What is the electron affinity of manganese (Mn)? It is zero or negative, since the atom doesn't bind an extra electron. Potassium (K)'s electron affinity is 48 kJ/mol. What is the electron affinity of xenon (Xe)? It is zero or negative, since the atom doesn't bind an extra electron. Oxygen (O)'s electron affinity is 141 kJ/mol. Palladium (Pd) has an electron affinity of 54 kJ/mol. The electron affinity of vanadium (V) is 51 kJ/mol.